Simulation summary

compound; symmetry; case; method; result; measured
HgCr2Se4; P63mc; double counting: following, kelvin: 600; PBEsol+DMFT at 600 K, paramagnetic; "gap of the paramagnet by DMFT 0.6 eV; paramagnet's largest lasting local moment along one axis by DMFT 3.3 μB; largest instantaneous local moment along one axis by DMFT 3.49 μB"; HgCr2Se4 (spinel, Fd-3m): optical gap = 0.44 eV (78 K, optical measurements)
YCrO3; Pnma; double counting: following, kelvin: 600; PBEsol+DMFT at 600 K, paramagnetic; "gap of the paramagnet by DMFT 2.6 eV; paramagnet's largest lasting local moment along one axis by DMFT 2.9 μB; largest instantaneous local moment along one axis by DMFT 3.03 μB"; -
NiAs-type MnSe; P63/mmc; double counting: following, kelvin: 600; PBEsol+DMFT at 600 K, paramagnetic; "gap of the paramagnet by DMFT 2.5 eV; paramagnet's largest lasting local moment along one axis by DMFT 4.8 μB; largest instantaneous local moment along one axis by DMFT 4.79 μB"; MnSe (NaCl type, Fm-3m): band gap = 2.5 eV
KNiO2; C2/m, #12; double counting: following, kelvin: 600; PBEsol+DMFT at 600 K, paramagnetic; "gap of the paramagnet by DMFT 1.7 eV; paramagnet's largest lasting local moment along one axis by DMFT 1.1 μB; largest instantaneous local moment along one axis by DMFT 1.35 μB"; -
MgMnCl4; P2/m, #10; double counting: following, kelvin: 600; PBEsol+DMFT at 600 K, paramagnetic; "gap of the paramagnet by DMFT 5.2 eV; paramagnet's largest lasting local moment along one axis by DMFT 4.9 μB; largest instantaneous local moment along one axis by DMFT 4.88 μB"; -
Cs2Ag2CrSe4; Ibam, #72; double counting: following, kelvin: 600; PBEsol+DMFT at 600 K, paramagnetic; "gap of the paramagnet by DMFT 0.0 eV; paramagnet's largest lasting local moment along one axis by DMFT 2.3 μB; largest instantaneous local moment along one axis by DMFT 2.72 μB"; -
Sr5Mn5O13; P4/m, #83; double counting: following, kelvin: 600; PBEsol+DMFT at 600 K, paramagnetic; "gap of the paramagnet by DMFT 1.2 eV; paramagnet's largest lasting local moment along one axis by DMFT 3.8 μB; largest instantaneous local moment along one axis by DMFT 3.94 μB"; -
CaNiMn2O5; Pbcm, #57; double counting: following, kelvin: 600; PBEsol+DMFT at 600 K, paramagnetic; "gap of the paramagnet by DMFT 2.0 eV; paramagnet's largest lasting local moment along one axis by DMFT 3.9 μB; largest instantaneous local moment along one axis by DMFT 3.98 μB"; -
VCl3; P63/mcm, #193; double counting: following, kelvin: 600; PBEsol+DMFT at 600 K, paramagnetic; "gap of the paramagnet by DMFT 0.0 eV; paramagnet's largest lasting local moment along one axis by DMFT 1.9 μB; largest instantaneous local moment along one axis by DMFT 2.21 μB"; VCl3 (R-3): band gap = 2.08 eV (film, 1 layer, 4.3 K, scanning tunnelling spectroscopy)
Tl2MnO4; C2/m; double counting: following, kelvin: 600; PBEsol+DMFT at 600 K, paramagnetic; "gap of the paramagnet by DMFT 0.0 eV; mass enhancement by DMFT 2.2; electronic heat capacity coefficient γ by DMFT, per formula unit 38.1 mJ/(mol K²); paramagnet's largest lasting local moment along one axis by DMFT 1.0 μB; largest instantaneous local moment along one axis by DMFT 1.96 μB"; -
Sr3MgCoO6; R-3c; double counting: following, kelvin: 600; PBEsol+DMFT at 600 K, paramagnetic; "gap of the paramagnet by DMFT 0.6 eV; paramagnet's largest lasting local moment along one axis by DMFT 1.0 μB; largest instantaneous local moment along one axis by DMFT 1.57 μB"; -
Na4Fe3O8; R-3m; double counting: following, kelvin: 600; PBEsol+DMFT at 600 K, paramagnetic; "gap of the paramagnet by DMFT 0.7 eV; paramagnet's largest lasting local moment along one axis by DMFT 3.9 μB; largest instantaneous local moment along one axis by DMFT 4.01 μB"; -